First-principles data

compound; symmetry; system; experimental value; method; remark; result
C5H3Ag2N2O5V; P-1, #2; -; -; r2SCAN+rVV10; -; theoretical band gap 1.7 eV
SnGeS2; Pmc21; -; -; r2SCAN+rVV10; -; "energy above hull (E_hull) 20 meV/atom; energy of cohesion 3.81 eV per atom; calculated density 4.68 g/cm³; energy of formation including the spin-orbit interaction -0.388 eV per atom"
TbIrSi; Pnma; -; volume 17.88 Å³/atom (diffraction); r²SCAN; -; cell volume per atom 18 Å3/atom
hexagonal MoSe2(0001)/rhombohedral CuGaO2(11-20) junction; -; -; -; r2SCAN+rVV10 with HSE06 band edges; -; "valence band offset (MoSe2 relative to CuGaO2) -0.03 eV; conduction band offset (MoSe2 relative to CuGaO2) -1.07 eV"
Cs2Mn3PuF12; C2/m; -; -; r2SCAN+U; -; "μ_0M_s 0.68 T; spin polarization at the Fermi level 100 %"
antimony sulfobromide; Pnma, #62; -; -; r2SCAN + spin-orbit coupling; -; "intrinsic Sbb(900 K) -860 uV/K; intrinsic Seebeck coefficient along the c axis at 900 K -442 uV/K"
C13H16AgClN2; P-1; -; -; HSE; -; theoretical band gap 4.6 eV
terbium iron garnet; Ia-3d, #230; -; -; r2SCANh; 4f levels left out; theoretical band gap 2.7 eV
K2TlYO4; P2/m; -; -; r²SCAN; -; "energy above hull (E_hull) 21 meV/atom; energy of cohesion 4.49 eV per atom; calculated density 5.69 g/cm³; energy of formation including the spin-orbit interaction -2.066 eV per atom"
tantalum diselenide; R3m, #160; under 6 GPa pressure; -; vdW-DF3-opt2; -; "D(E) averaged from about 0.2 eV below to about 0.2 eV above EF 0.776 states/eV per atom; avg. Fermi velocity vF 2.927 10⁵ m/s"
PtNiZrSc; F-43m, #216; -; -; r²SCAN; -; calculated density 9.41 g/cm³
Rb2GaBS4; Fddd; -; -; r2SCAN+rVV10; -; "3p orbital population per S atom (occupied states) 4.7; band center ε_3p − E_VBM of occupied S states -2.06 eV"